rock-salt YN (Fm-3m): calculated and measured properties

### Lattice constant a
| source | value | notes |
|---|---|---|
| HSEsol | 4.85 Å | calculated |
| PBE+D3 | 4.869 Å | calculated |
| vdW-DF2 | 4.983 Å | calculated |
| LDA | 4.82 Å | calculated |
| r²SCAN | 4.896 Å | calculated |
| PBE0 | 4.883 Å | calculated |
| revPBE+D3 | 4.86 Å | calculated |
| PBE | 4.905 Å | calculated |
| LAK | 4.935 Å | calculated |
| r2SCAN0 | 4.882 Å | calculated |
| PBEsol | 4.855 Å | calculated |
| HSE06 | 4.882 Å | calculated |
| BLYP | 4.955 Å | calculated |
| r2SCAN+D3 | 4.879 Å | calculated |
| lab | 4.894 Å | diffraction |
| lab | 4.894 Å | powder |
| lab | 4.877 Å | NaCl type, 296 K |

### Volume
| source | value | notes |
|---|---|---|
| HSE06 | 14.55 Å³/atom | calculated |
| r2SCAN+rVV10 | 14.57 Å³/atom | calculated |
| LDA | 14 Å³/atom | calculated |
| PBE0 | 14.55 Å³/atom | calculated |
| B3LYP | 14.93 Å³/atom | calculated |
| r²SCAN | 14.67 Å³/atom | calculated |
| r2SCAN+SOC | 14.67 Å³/atom | calculated |
| r2SCAN0 | 14.55 Å³/atom | calculated |
| PBEsol | 14.3 Å³/atom | calculated |
| optB86b-vdW | 14.52 Å³/atom | calculated |
| PET-OMat (a learned potential that was trained on PBE), at its own relaxed structure and not DFT's | 14.74 Å³/atom | calculated |
| PET-OMAD-S+D3(BJ) (machine-learned potential) | 13.97 Å³/atom | calculated |
| revPBE+D3 | 14.35 Å³/atom | calculated |
| PBE | 14.75 Å³/atom | calculated |
| lab | 14.65 Å³/atom | diffraction |
| lab | 14.50 Å³/atom | diffraction |

### Density
| source | value | notes |
|---|---|---|
| HSEsol | 5.99 g/cm³ | calculated |
| PBEsol | 5.973 g/cm³ | calculated |
| HSE06 | 5.87 g/cm³ | calculated |
| PBE | 5.794 g/cm³ | calculated |
| r2SCAN+rVV10 | 5.87 g/cm³ | calculated |
| r²SCAN | 5.824 g/cm³ | calculated |
| r2SCANh | 5.84 g/cm³ | calculated |
| lab | 5.9 g/cm³ | cubic, theoretical density |
| lab | 5.89 g/cm³ | X-ray density |
| lab | 5.887 g/cm³ | X-ray |

### Cohesive energy
| source | value | notes |
|---|---|---|
| PBE | 6.43 eV/atom | calculated |
| the RPA on formation and cohesion (on r2SCAN's orbitals) | 6.44 eV/atom | calculated |
| AFQMC, on the r2SCAN structure | 6.51 eV/atom | calculated |
| r²SCAN | 6.41 eV/atom | calculated |
| r2SCAN+rVV10 | 6.61 eV/atom | calculated |
| AFQMC on cohesion (with the RPA's size correction) | 6.5 eV/atom | calculated |
| RPA, on the r2SCAN structure | 6.44 eV/atom | calculated |
| lab | 1197 kJ/mol, or 6.203 eV per atom | heats of formation |

### Formation energy
| source | value | notes |
|---|---|---|
| r2SCAN+rVV10 | -2.035 eV/atom | calculated |
| BLYP | -1.741 eV/atom | calculated |
| LDA | -2.165 eV/atom | calculated |
| PET-OMat-S (machine-learned potential) | -1.789 eV/atom | calculated |
| BEEF-vdW | -1.693 eV/atom | calculated |
| MS2 | -1.861 eV/atom | calculated |
| HSE06 | -1.811 eV/atom | calculated |
| PBEsol | -1.883 eV/atom | calculated |
| PBE0 | -1.823 eV/atom | calculated |
| r2SCAN+D3 | -2.035 eV/atom | calculated |
| PBE+D3 | -1.849 eV/atom | calculated |
| LAK | -1.814 eV/atom | calculated |
| PET-MAD (a learned potential that was trained on r2SCAN), at its own relaxed structure and not DFT's | -1.98 eV/atom | calculated |
| r²SCAN | -1.959 eV/atom | calculated |
| lab | -299.2 kJ/mol, or -1.551 eV/atom | formation enthalpy, cubic, 298 K |

### Heat capacity at 300 K
| source | value | notes |
|---|---|---|
| r2SCAN, quasi-harmonic to first order, at constant pressure, with the electrons' part, if any | 42.2 J/(K mol YN) | calculated |
| r²SCAN | 42.2 J/(K mol YN) | calculated |
| PBEsol | 42.08 J/(K mol YN) | calculated |
| PET-OMAD-S (machine-learned potential) | 42.16 J/(K mol YN) | calculated |
| lab | 39.3 J/(mol K) | heat capacity, 298 K |